Calculated properties

With DFT (r2SCAN), we obtain for PbYCuSe2S in Cmcm a magnitude of CQ(S) of 9.81 MHz and a highest S NQR frequency of 5.33 MHz.
Calculations on AsCdCsK3P in R3m with DFT (r2SCAN) yield a modulus of elasticity in shear of 6 GPa and a Young's modulus of 17 GPa.
Calculations on Cs6NpO6 in R-3 with r²SCAN+U yield a neptunium site moment of 1.09 μB and an oxygen site moment of -0.05 μB.
Calculations on NiRuSb2Zr2 in I-42d with hybrid DFT (HSE06) yield a calculated electronic band gap of 0.8 eV.
Calculations on Hf (0001) on a ZnSnP2 (101) substrate with r²SCAN+rVV10 yield a minimum distance across the interface d_min of 2.48 Å and an interface dipole barrier of 0.08 eV.
With r²SCAN+rVV10, we obtain for Co2B (101) on a RuSi (110) substrate a minimum distance across the interface d_min of 2.15 Å and an interface dipole barrier of -0.64 eV.
With hybrid DFT (HSE06), we obtain for As2BaMnO8 in C2/m a calculated electronic band gap of 3.6 eV.
With r²SCAN with HSE06 band edges, we obtain for S on O's site in monoclinic HfO2 in P21/c (site 4e at 0.43 0.17 0.66, in the growth that favours it most) (remark: further charges may be stable) a defect formation energy ΔHD,q (q = -2, EF = EV) of 13.16 eV.
With DFT (r2SCAN), we obtain for Al4AsN3 in Pmm2 a lowest Γ-point phonon frequency excluding acoustic modes (imaginary reported as negative) of 134.6 cm-1.
Calculations on a neutral vacant zinc site in CaO5TeZn in C2/c (32 atoms per supercell) with DFT (r2SCAN) yield a mean radial displacement of the defect's first coordination shell (positive outward) of -0.010 Å and a maximum displacement of a host atom from its unrelaxed position of 0.666 Å.
Calculations on zirconium-site manganese in Ba2O6TiZr in Fm-3m with hybrid DFT (HSE06) yield a (-/2-) level relative to the valence band maximum of 1.87 eV and a (-/2-) level's depth below the conduction band minimum of 2.00 eV.
Calculations on RhCu4 in I4/m with hybrid DFT (HSE06) yield a heat of formation of 0.0 eV/atom.
With hybrid DFT (HSE06), we obtain for BiCsHgTe3 in Cmcm a calculated minimum direct band gap of 1.16 eV, a calculated Eg^SOC of 0.44 eV and a calculated smallest direct gap including spin–orbit coupling (SOC) of 0.55 eV.
Calculations on Rh3Ni in P-6m2 with r²SCAN+rVV10 (remark: not the ground state; doubtful) yield an electronic density of states near the Fermi level (within about 0.2 eV) of 1.740 states/eV per atom, an average Fermi velocity of 2.921 10⁵ m/s, an orientationally averaged unscreened plasma frequency of 6.700 eV, a free-carrier plasma energy in the ab plane of 6.601 eV, a c-axis unscreened plasma energy of 6.895 eV and an orientation-averaged ρλ product of 4.613 10⁻¹⁶ Ω m².
With an estimate of Ce³⁺'s light (PBEsol ΔSCF and a learned potential's force constants), we obtain for Al5La5NO23Sc4SiY in C2 (site: La1) an estimated Ce³⁺ Stokes shift of 0.32 eV and a predicted full width at half maximum of each of the two Ce³⁺ emission sub-bands at 300 K of 247 meV.
With DFT (r2SCAN), we obtain for IrZn3 in I4/mmm a real part of the dielectric constant at a wavelength of 633 nm of 2.5 and an ε″(633 nm) of 12.
With DFT (r2SCAN), we obtain for B2Ba3Pt6Rh in R-3m a DOS at the Fermi level (SOC included) of 0.42 per eV per atom.
Calculations on LaLi3Te6Y2 in C2/m with r²SCAN+rVV10 yield an energy spacing of the two uppermost valence bands of 0.04 eV.
With DFT (r2SCAN), we obtain for Ge4In2Sr3 in C2/m a zz component of the In electric-field-gradient tensor in its principal axis system of 9.72 ×10²¹ V/m², an asymmetry parameter η of the In EFG tensor of 0.63, a magnitude of CQ(In) of 181 MHz and a highest In NQR frequency of 29.2 MHz.
With r²SCAN+rVV10, we obtain for PtTeY3 in P21/m a reflectance at 450 nm of 33 %, a reflectance at 550 nm of 45 %, a reflectance at 633 nm of 47 % and a reflectance at 650 nm of 48 %.
With DFT (r2SCAN), we obtain for ZrCuZn2 in Cmcm an ε2 at 3 eV excluding the intraband (Drude) term of 11 and an ε2 at 5 eV excluding the intraband (Drude) term of 10.
Calculations on YSc2GeC in P4/mmm with DFT (r2SCAN) yield a zz component of the Ge electric-field-gradient tensor in its principal axis system of 5.08 ×10²¹ V/m², an asymmetry parameter η of the Ge EFG tensor of 0.00, a magnitude of CQ(Ge) of 24.1 MHz, a highest Ge NQR frequency of 4.01 MHz, a zz component of the C electric-field-gradient tensor in its principal axis system of 0.20 ×10²¹ V/m² and an asymmetry parameter η of the C EFG tensor of 0.00.
With r²SCAN+rVV10, we obtain for ScPt (110) on a ScAlO3 (110) substrate (remark: this method failed a lab check: work of separation) a separation work of 1.80 J/m2.
Calculations on AgCs2O7P2 in Cc with hybrid DFT (HSE06) yield a calculated minimum direct band gap of 2.14 eV.
With r²SCAN+rVV10, we obtain for La3Sb4Sc in P2/c a zz component of the Sc electric-field-gradient tensor in its principal axis system of 0.03 ×10²¹ V/m².
Calculations on O7TaY3 in Cmcm (-3% biaxial strain parallel to (010)) with hybrid DFT (HSE06) yield a calculated electronic band gap of 4.9 eV.
With DFT (r2SCAN), we obtain for B2C6Ta7 in P-3m1 a modulus of elasticity in shear of 222 GPa and a Young's modulus of 546 GPa.
Calculations on Cs2NpO2S2 in C2/m with r²SCAN+rVV10 yield a heat of formation of -2.2 eV/atom.
Calculations on GaMg2NiO6 in R3 (-1% biaxial strain parallel to (0001)) with DFT (r2SCAN) yield a magnetization M of 0.1 μB per atom.
With PBEsol+DMFT, we obtain for GaMn2Ru in P4/mmm a long-time d-shell moment in the paramagnet (maximum over sites) of 3.253 μB and an instantaneous d-shell moment (maximum over sites) of 3.482 μB.
Calculations on S4V5 in I4/m with DFT (r2SCAN) yield a V/N of 15 Å3/atom. In the lab, it shows a volume of 14.47 Å³/atom (diffraction).
With DFT (r2SCAN), we obtain for CuO8P2Sr2 (001) in C2/m an E_ads(H) from r2SCAN of 0.24 eV, an E_ads(S) from r2SCAN of 1.73 eV and a r2SCAN-calculated ΔΔE_ads(H − S) of -1.49 eV.